First-principles data

formula	symmetry	functional	result	measured
SrIrF6	R-3, rhombohedral	r2SCAN	Curie temperature TC 0.71 K; mean-field ordering temperature 0.97 K; Curie–Weiss temperature 0.97 K; spin wave (SW) bandwidth WSW 1.0 meV; quadratic spin-wave dispersion coefficient 2.3 meV Å²; exchange constant A 0.01 pJ/m	-
Ti4MnGa3	Pmm2	r2SCAN	Curie temperature TC 546 K; mean-field ordering temperature 844 K; Curie–Weiss temperature 844 K; spin wave (SW) bandwidth WSW 508 meV	-
LiLa2MoO6	P21/c, monoclinic	r²SCAN+U	Curie temperature TC 8.8 K; mean-field ordering temperature 12 K; Curie–Weiss temperature 12 K; spin wave (SW) bandwidth WSW 9.9 meV; quadratic spin-wave dispersion coefficient 29 meV Å²; exchange constant A 0.09 pJ/m	Curie-Weiss temperature = -45 K (from the Curie regime above about 150 K, from the magnetic susceptibility)
BaCu(CO3)F2	Pbcm, orthorhombic	r2SCAN	Curie temperature TC 4.6 K; mean-field ordering temperature 7.9 K; Curie–Weiss temperature 7.9 K; spin wave (SW) bandwidth WSW 7.3 meV; quadratic spin-wave dispersion coefficient 10 meV Å²; exchange constant A 0.04 pJ/m	-
Ca2RhIrO6	C2/m, monoclinic	r2SCAN	Curie temperature TC 90 K; mean-field ordering temperature 236 K; Curie–Weiss temperature 205 K; spin wave (SW) bandwidth WSW 329 meV	-